First-principles data

compound & symmetry & system & experimental value & method & remark & result \\
\hline
GdAgSi & P$\bar{6}$2m, No. 189 & - & - & DFT (r2SCAN) & - & gadolinium 5d density of states at the Fermi energy per eV per gadolinium atom 0.16; gadolinium 4f density of states at the Fermi energy per eV per gadolinium atom 0.008; silver 4d density of states at the Fermi energy per eV per silver atom 0.021; silicon 3p density of states at the Fermi energy per eV per silicon atom 0.11 \\
P (phosphorus) & R$\bar{3}$m, No. 166 & ε_[0001] = -1.2%, uniaxial & P (Cmce): exciton binding 0.0097 eV (at 12 K, by infrared magneto-reflection, on a single crystal); unstrained P (I-43m): refractive index 2.1442 (at 589 nm, isotropic form) & HSE06+BSE & - & lowest direct exciton binding energy 0.736 eV; energy of the lowest optically active exciton 3.555 eV; index of refraction at 589 nm (excitons included) 2.370 \\
YFeSb$_{2}$ & P4/nmm, No. 129 & - & - & DFT (r2SCAN) & - & DOS(E$_{F}$) 0.35 per eV per atom \\
GeS (germanium monosulfide) & P4/nmm, No. 129 & (100) facet, outermost layer a half-occupied layer of GeS, subsurface GeS, from the bulk band edges & GeS (Pnma): surface electron affinity 4.11 eV (photoemission ionisation energy minus band gap) & r²SCAN+rVV10 & - & E$_{vac}$ − E$_{CBM}$ 3.74 eV \\
δ-AuSn & P6$_{3}$/mmc, No. 194 & (10$\bar{1}$2) facet & - & DFT (r2SCAN) & - & workfunction 4.65 eV \\
rock-salt holmium arsenide (100)/orthorhombic TaVO$_{5}$(100) Schottky contact & - & - & - & r²SCAN+rVV10 with HSE06 band edges & this method failed a lab check: a barrier's change between two metals on one substrate; 4f levels left out & Schottky barrier to the conduction band 0.02 eV; Schottky barrier to the valence band 3.47 eV \\
Cu$_{3}$Ag & Pmmm, No. 47 & - & - & DFT (r2SCAN) & - & avg. Bader charge (Cu) 0.04 e; avg. Bader charge (Ag) -0.13 e \\
La$_{2}$BiO$_{2}$ & I4/mmm, No. 139 & +1.12% [001]/[100] shear strain & - & hybrid DFT (HSE06) & - & softest optical mode frequency at q = 0 (negative if unstable) 56.41 cm-1 \\
CePd2Ge2 & I4/mmm & - & - & DFT (r2SCAN) & - & V$_{zz}$(Pd) 1.92 ×10²¹ V/m²; Pd quadrupolar asymmetry parameter η$_{Q}$ 0.04; magnitude of e²qQ/h at the Pd site 30.6 MHz; highest ν$_{NQR}$(Pd) 9.17 MHz; V$_{zz}$(Ge) 5.72 ×10²¹ V/m²; Ge quadrupolar asymmetry parameter η$_{Q}$ 0.02 \\
Ca$_{2}$V$_{3}$O$_{8}$ & P6$_{3}$, No. 173 & - & - & r²SCAN+U & - & ratio of bulk to shear moduli (K/G) 4.44; longitudinal sound velocity v$_{L}$ 6.59 km/s; transverse speed of sound 2.74 km/s; mean sound velocity v$_{m}$ 3.11 km/s; Debye temperature T$_{D}$ 399 K; minimum lattice contribution to the thermal conductivity 1.3 W m⁻¹ K⁻¹ \\
C$_{12}$H$_{8}$Ag$_{2}$FeN$_{8}$ & C2/c, No. 15 & - & - & r²SCAN+rVV10 & - & modulus of rigidity 11.7 GPa; Young's modulus (Y) 31.2 GPa; Poisson's ratio σ 0.33; density 2.56 g cm⁻³; K 28.4 GPa; elastic anisotropy index Aᵁ 5.4 \\
hexagonal pentatitanium trisilicide (0001)/cubic carbon(111) Schottky contact & - & - & - & r²SCAN+rVV10 with HSE06 band edges & this method failed a lab check: a barrier's change between two metals on one substrate & Schottky barrier to the conduction band 3.98 eV; Schottky barrier to the valence band 1.32 eV \\
Pt$_{3}$Al & Pm$\bar{3}$m, No. 221 & (111) facet & - & DFT (r2SCAN) & on (111), O next to Al and Pt, H to Pt & dissociative chemisorption energy of H$_{2}$O with fragments on neighbouring sites at the r²SCAN level -0.58 eV \\
CaIn$_{3}$Ga & C2/m, No. 12 & - & - & DFT (r2SCAN) & - & CIE L* 89; CIELAB a* (+ red, − green) 1; CIELAB b* 0.00; CIELAB chroma 1 \\
AgCuCdSiTe$_{4}$ & I$\bar{4}$, No. 82 & V$_\text{Cu}$ center, Δμ at the growth limit of lowest defect ΔH$_{f}$ & - & r²SCAN+rVV10 with HSE06 band edges & - & defect formation energy with E$_{F}$ halfway between the VBM and CBM -0.22 eV \\
ZrMo3Ge2 & I4mm & on the lattice of ZrTi3Ge2 & - & DFT (r2SCAN) & - & product of resistivity and electron mean free path along the c direction 10.54 10⁻¹⁶ Ω m² \\
SrCaRu$_{4}$Ga$_{10}$ & C2/m, No. 12 & - & - & HISS & - & theoretical bandgap 0.00 eV \\
Mg$_{2}$CdO$_{3}$ & P$\bar{3}$m1, No. 164 & - & - & G₀W₀@r²SCAN & - & offset of the lowest direct bandgap above the fundamental bandgap in one-shot GW before excitonic corrections 0.12 eV \\
CsNa2RhCl6 & R-3 & at 4 GPa & - & DFT (r2SCAN) & - & softest optical mode frequency at q = 0 (negative if unstable) 55.09 cm-1; mean high-frequency relative permittivity 3.063; polarization-averaged long-wavelength refractive index 1.750; signed birefringence (n$_{ε}$ − n$_{ω}$) -0.062 \\
rock-salt holmium monotelluride & - & - & - & r²SCAN+rVV10 & 4f levels left out & theoretical bandgap 0.00 eV \\
TmCuO$_{2}$ & P3m1, No. 156 & - & - & DFT (r2SCAN) & 4f moments left out & magnetic moment per atom 0.00 μB per atom \\
SrCaCuGe3 & Fmmm & - & - & DFT (r2SCAN) & - & formation energy from the elements -0.60 eV per atom \\
alpha-copper(I) tetrabromoaluminate & - & (101) facet, 10.0 Å thick & - & DFT (PBEsol) & - & E$_{vac}$ − E$_{CBM}$ 3.22 eV \\
Ca$_{2}$NiCu & Amm2, No. 38 & - & - & DFT (r2SCAN) & - & reflectivity for light of wavelength 450 nm 51 %; reflectivity for light of wavelength 550 nm 56 %; reflectivity for light of wavelength 633 nm 55 %; reflectivity for light of wavelength 650 nm 54 % \\
BeHgZnTe$_{3}$ & Imm2, No. 44 & - & - & PET-OMat-S (machine-learned potential) & - & formation energy from the elements -0.30 eV per atom \\
BaPdPtGa$_{5}$ & Imm2, No. 44 & - & - & DFT (r2SCAN) & - & formation energy from the elements -0.63 eV per atom \\
Ba$_{2}$SeF$_{2}$ & I4/mmm, No. 139 & temperature: 600 K & - & r²SCAN+rVV10 & - & cubic anharmonicity of the forces at classical thermal amplitudes as a percentage of the harmonic term 28; four-phonon percentage of the total scattering rate of heat-carrying phonons 22; wave-like tunneling share of κ$_{L}$ in percent 8 \\
ScY$_{2}$Ga$_{2}$N$_{5}$ & R3m, No. 160 & constrained to the ScIn$_{2}$Ga$_{2}$N$_{5}$ lattice & - & DFT (r2SCAN) & - & softest optical mode frequency at q = 0 (negative if unstable) -43.01 cm-1 \\
KNaGdTaO$_{5}$ & P4/nmm, No. 129 & - & - & DFT (r2SCAN) & - & in-plane electron effective mass m*$_{ab}$ 0.76 m₀; c-axis electron effective mass 1.6 m₀ \\
RbLa$_{2}$AgTe$_{4}$ & Cmcm, No. 63 & - & - & r²SCAN+rVV10 & - & 4p orbital population per Rb atom (occupied states) 6.0; Rb 4p-band center vs. VBM (occupied states) -10.85 eV; 4d orbital population per Ag atom (occupied states) 9.9; Ag 4d-band center vs. VBM (occupied states) -3.88 eV; 5d orbital population per La atom (occupied states) 1.9; 4f orbital population per La atom (occupied states) 0.2 \\
Zr$_{2}$Ni$_{2}$Cu$_{2}$InAl & P$\bar{4}$m2, No. 115 & - & - & DFT (r2SCAN) & metallic, and in good metals electrons carry most of the heat & ratio of bulk to shear moduli (K/G) 2.47; longitudinal sound velocity v$_{L}$ 5.39 km/s; transverse speed of sound 2.76 km/s; mean sound velocity v$_{m}$ 3.09 km/s; Debye temperature T$_{D}$ 372 K; minimum lattice contribution to the thermal conductivity 0.99 W m⁻¹ K⁻¹ \\
YbRhAl & Pnma, No. 62 & - & - & DFT (r2SCAN) & - & bare Drude plasma energy 3.23 eV; minimum unscreened plasma energy over polarizations 2.67 eV; lowest bulk plasmon energy 14.90 eV; −ε$_{1}$/ε$_{2}$ at 633 nm 0.23; opaque-surface solar absorptance α$_{sol}$ 38 %; luminous transmittance of a 10 nm thick film 25 % \\